Compound; Symmetry; System; Theory; Remark; Result; lab value
β-Cl2Mg; -; atomically thin sheet, 4 layers thick; SevenNet-l3i5+D3(BJ) (machine-learned potential); -; cleavage energy Ecl 0.20 J/m2; -
Ni2P2Sr; P4/mmm; -; r²SCAN; -; ΔEf -0.80 eV per atom; -
B2BaO10S2; P3221; -; r²SCAN; -; ΔEf -2.13 eV per atom; -
BrHgPSr; Pmm2; uniaxially strained by -1% along [010]; PBE+D3(BJ); doubtful; "one-third of the trace of the high-frequency dielectric tensor 7.942; static refractive index n(0) averaged over directions 2.818"; -
AgAuHgP2; Cmcm; -; r2SCAN+rVV10; -; "crystal density 8.98 g/cm³; ΔE vs. competing phases 7 meV atom⁻¹; E_coh per atom 3.06 eV per atom; total DOS at the Fermi energy 0.00 per eV per atom"; -
HNaS; R3m; -; r2SCAN with independent particles and r2SCAN's gap, where absorption reaches 1 per μm; -; E(α = 1 μm⁻¹) 3.94 eV; -
ClNaNe4O4; F-43m; -; PBE0; -; "calculated min. direct gap 8.37 eV; crystal density 2.04 g/cm³; ΔE vs. competing phases 93 meV atom⁻¹"; -
Ge2P2S6; Pc; -; a switching path (energies and Berry phases in r2SCAN+rVV10); -; intrinsic coercive electric field Ec 32.4 MV/cm; -
IrTe2; C2/m; -; MACE-MPA-0 (machine-learned potential); -; mean atomic volume 24.7 Å³ per atom; IrTe2 (C2): volume 23.77 Å³/atom (100 K, diffraction)
K2S; Fm-3m; +3% uniaxial strain along [111], other dimensions held; PBE; -; "strain-induced change in total energy 2.800 meV atom⁻¹; axial stress under uniaxial loading (tensile positive) 0.789 GPa"; -
Mn2OSe; P-4m2; -; HSE06; -; ΔEf -1.41 eV per atom; -
Ge3La5; P63/mcm; -; r²SCAN; -; "largest site-resolved magnetic moment 0.14 μB; net magnetization 0.06 T; magnitude of the spin polarization at the Fermi level 26 %; E(lowest non-FM order) − E(FM) 5 meV per magnetic atom"; -
Ba2N; R-3m; -; PET-OMAD-S (machine-learned potential); -; mean atomic volume 35.1 Å³ per atom; volume 35.03 Å³/atom (293 K, diffraction)
Mo2Ti; P-3m1; -; r²SCAN; -; ΘD (elastic) 385.2 K; -
LiLuTe2; R-3m; -; r2SCAN+rVV10; -; low-frequency dielectric constant 18.4; -
CrMn2O6; P42/mnm; -; PBE; -; "largest site-resolved magnetic moment 2.29 μB; net magnetization 0.27 T; magnitude of the spin polarization at the Fermi level 87 %; E(lowest non-FM order) − E(FM) -81 meV per magnetic atom"; -